Simulation summary

Crystal	Space group	Case	experimental value	Theory	Remark	Result
Lu4Zr3O12	P-1	-	-	r2SCAN	-	avg. Bader vol. (Lu) 11.7 Å³; avg. Bader vol. (Zr) 10.3 Å³; avg. Bader vol. (O) 13.6 Å³
TiCuZn	P-62m	-	-	r2SCAN	-	Ti 3d PDOS per atom integrated over occupied states 3.1; occupied Ti 3d band center relative to the Fermi level -1.58 eV; Cu 3d PDOS per atom integrated over occupied states 9.7; occupied Cu 3d band center relative to the Fermi level -3.49 eV; Zn 3d PDOS per atom integrated over occupied states 9.9; occupied Zn 3d band center relative to the Fermi level -7.25 eV
BaSiN2	Cmce	T/K = 600	-	r2SCAN	-	wavenumber below which modes carry 50% of the heat in a polycrystal with 100 nm grains 123 cm⁻¹; wavenumber below which modes carry 90% of the heat in a polycrystal with 100 nm grains 565 cm⁻¹
Sc3AlN4	Pm-3m	pressure: 5 GPa	-	r2SCAN	-	a 4.390 Å; calculated density 4.278 g/cc; nearest-neighbor distance averaged over all atoms 2.195 Å; shortest center-to-vertex distance in the Sc coordination polyhedron 2.195 Å; maximum first-shell Sc–neighbour separation r_max 2.195 Å; ΔV/V0 -2.154 %
Na4VSe4	P42/nmc	-	-	HSE06	-	calculated energy band gap 1.38 eV
BaCaZnP2	Cmc21	-	-	HSE06 + SOC	-	Seebeck coefficient α at 600 K without doping -268 uV/K; Seebeck coefficient α at 900 K without doping -184 uV/K
ScCoGe	P4/nmm	-	-	r2SCAN	-	ε2^inter(0.5 eV) 27; ε2^inter(0.75 eV) 33; ε2^inter(1 eV) 30; ε2^inter(1.25 eV) 25; ε2^inter(1.5 eV) 22; ε2^inter(2 eV) 15
SrO2	Pnma	free holes	-	HSE06 + SOC	-	S (900 K, doping 1e+18 cm⁻³) 850 uV/K; S (900 K, doping 1e+20 cm⁻³) 454 uV/K; S (900 K, doping 1e+21 cm⁻³) 261 uV/K
SrZnAsF	P4/nmm	F on As's site	-	HSE06	further charges may be stable	(2+/0) thermodynamic transition level above the valence band edge 0.25 eV; (2+/0) thermodynamic transition level below the conduction band edge 1.25 eV
Sr2IrPd3Sb4	P-4m2	-	-	r2SCAN	-	volume 23.2 Å3/atom
SnGeO4	I41md	Al-on-Ge substitution (AlGe)	-	r2SCAN with HSE06 band edges	further charges may be stable	zero-phonon transition energy for electron capture by the q = 0 defect 2.25 eV; reorganization energy for electron capture by the q = 0 defect 1.02 eV; mean phonon energy Eph for capture of an electron by the 0 charge state 61 meV; lower limit of the Huang-Rhys parameter for electron capture at q = 0 16.8; classical barrier for electron capture by multiphonon emission at a center of charge 0 0.37 eV; emission peak energy for radiative electron capture in charge state 0 1.23 eV
La4Ni3O10	Cmce	-	a = 5.413, b = 27.96, c = 5.462 Å (diffraction, on the paper's own axes)	B3LYP	-	a 5.461 Å; length of lattice vector b 28.259 Å; cell parameter along the c axis 5.579 Å